C₃₂H₂₀Cl₄Cu₂N₂O₈ (C2/m, No. 12) by r²SCAN+rVV10 => volume 11.8 Å³/atom
La2Fe2O3S2 (I4/mmm), spins ferromagnetic by DFT-PBEsol => volume 15.2 Å³/atom
C₃Ta₄Zr₂ (P31m, No. 157) by r²SCAN+SOC => volume 14.8 Å³/atom
CoO (R-3m) by r²SCAN+U => volume 9.7 Å³/atom; vs experiment: CoO (Fm-3m): volume = 9.71 Å³/atom (diffraction)
IrPt₄ (I4/m, No. 87) by DFT-r2SCAN => volume 15.1 Å³/atom
RhTeY (F4̄3m, No. 216) by DFT-PBEsol => volume 22.3 Å³/atom
CoNiPt₂ (P2/m, No. 10), -1.2% biaxial strain in the (001) plane by EAM (force field) => volume 12.6 Å³/atom
molybdenum(VI) oxide (P6₃, No. 173), -1.2% biaxial strain in the (10-10) plane by PET-OMat-S (machine-learned potential) => volume 12.3 Å³/atom; vs experiment: unstrained MoO3 (Pnma): volume = 12.69 Å³/atom (diffraction)
Mo2Ni3Ge (P63/mmc) by DFT-r2SCAN => volume 12.4 Å³/atom
Cl₃InNa (P3̄1m, No. 162) by r²SCAN+rVV10 => volume 30.7 Å³/atom
Ca4AgAu3P4 (Imm2) by DFT-r2SCAN => volume 20.8 Å³/atom
HoClF2 (P42/mnm) by r²SCAN+rVV10 => volume 20.5 Å³/atom